Computed values

## CsLiCoBr4 (space group P21/m)
HSE06 results
size of the largest magnetic moment inside any cobalt atomic sphere: 2.60 μ_B

## RuTb7I12 (space group R-3)
HSE06 results
remark: 4f moments left out
size of the largest magnetic moment inside any ruthenium atomic sphere: 0.10 μ_B

## AlFe2Ba2F11 (space group P3_2)
HSE06 results
size of the largest magnetic moment inside any iron atomic sphere: 3.42 μ_B

## Rb3VF6 (space group P-1)
HSE06 results
size of the largest magnetic moment inside any vanadium atomic sphere: 1.55 μ_B

## YScTe (space group P4/nmm)
HSE06 results
size of the largest magnetic moment inside any scandium atomic sphere: 0.47 μ_B

## hexagonal TlNiF3 (space group P63/mmc)
HSE06 results
size of the largest magnetic moment inside any nickel atomic sphere: 1.76 μ_B

## Mn2NiO6 (space group P-31m)
HSE06 results
size of the largest magnetic moment inside any manganese atomic sphere: 2.67 μ_B

## Ti5InSe2S6 (space group C2/m)
HSE06 results
size of the largest magnetic moment inside any titanium atomic sphere: 0.68 μ_B

## CuNa2F6 (space group P2_1/c)
HSE06 results
size of the largest magnetic moment inside any copper atomic sphere: 0.55 μ_B
size of the largest magnetic moment inside any fluorine atomic sphere: 0.19 μ_B

## orthorhombic GaFeO3
HSE06 results
size of the largest magnetic moment inside any iron atomic sphere: 3.93 μ_B
observed: ordered moment = 3.9 μB (Pc2_1n, for Fe, Fe1 site)

## 3R-NiAgO2
HSE06 results
size of the largest magnetic moment inside any nickel atomic sphere: 1.04 μ_B
observed: NiAgO2 (2H delafossite, charge-ordered tripled cell, P6322): ordered moment = 1.552 μB (for Ni, 4 K, neutron powder diffraction)

## Rb4N2Cl3 (space group C2/c)
HSE06 results
size of the largest magnetic moment inside any nitrogen atomic sphere: 0.15 μ_B

## Ti2Sr2O5 (space group Cc)
HSE06 results
size of the largest magnetic moment inside any titanium atomic sphere: 0.66 μ_B

## WCl5 (space group C2/m)
HSE06 results
size of the largest magnetic moment inside any tungsten atomic sphere: 0.57 μ_B

## VPbNaCl6 (space group P312)
HSE06 results
size of the largest magnetic moment inside any vanadium atomic sphere: 1.76 μ_B

## Sr3FeScO6 (space group R-3c)
HSE06 results
size of the largest magnetic moment inside any iron atomic sphere: 4.00 μ_B
size of the largest magnetic moment inside any oxygen atomic sphere: 0.11 μ_B